{"compound": "CuHgSBr", "space_group": "Pmn21", "method": "r2SCAN+D4", "density [g/cc]": 6.37, "E_hull (compound itself excluded from the hull) [meV/atom]": 69, "experiment": "CuHgSBr (orthorhombic): density = 6.58 g/cm³ (295 K, calculated from X-ray cell)"}
{"compound": "Na2NiAs2", "space_group": "Cmcm", "method": "DFT-r2SCAN", "calculated E_gap [eV]": 0.58}
{"compound": "calcium difluoride (CaF₂)", "space_group": "Fm3̄m, no. 225", "method": "r2SCAN+rVV10", "lowest optical phonon frequency at Γ (imaginary shown as negative) [cm-1]": 284.3}
{"compound": "OsCoU₂", "space_group": "C2, no. 5", "system": "spin-paired calculation", "method": "DFT-r2SCAN", "bulk modulus K [GPa]": 220}
{"compound": "Li6NBr3", "space_group": "Fm-3m", "method": "r2SCAN+rVV10", "cell volume per atom [Å^3/atom]": 17.7, "experiment": "volume = 17.59 Å³/atom (diffraction)"}
{"compound": "ZnCo₃Si₅", "space_group": "P3m1, no. 156", "system": "(0001) plane strained biaxially by +3.6%", "method": "DFT-PBE", "remark": "doubtful", "average DOS within approximately ±0.2 eV of the Fermi level [states/eV per atom]": 0.548, "energy relative to the unstrained structure [meV/atom]": 23.25}
{"compound": "Ta4NbN5", "space_group": "Amm2", "method": "DFT (LDA)", "average DOS within approximately ±0.2 eV of the Fermi level [states/eV per atom]": 0.051}
{"compound": "Hg₃AgCsO₄", "space_group": "P4̄2₁m, no. 113", "method": "DFT-r2SCAN", "density [g/cc]": 7.79, "E_hull (compound itself excluded from the hull) [meV/atom]": 54, "cohesive energy [eV per atom]": 2.33}
{"compound": "LaGeSi", "space_group": "I4₁md, no. 109", "method": "DFT-r2SCAN", "density [g/cc]": 5.77, "DOS at EF [per eV per atom]": 0.50}
{"compound": "RaSbI", "space_group": "Pnma, no. 62", "method": "DFT-HSE06", "calculated E_gap [eV]": 1.02}
{"compound": "Bi₂CsF₇", "space_group": "Fm3̄m, no. 225", "method": "DFT-HSE06", "calculated lowest direct bandgap [eV]": 2.39}
{"compound": "CO₂Br₂", "space_group": "C2/m, no. 12", "method": "r2SCAN+rVV10", "cell volume per atom [Å^3/atom]": 24.6}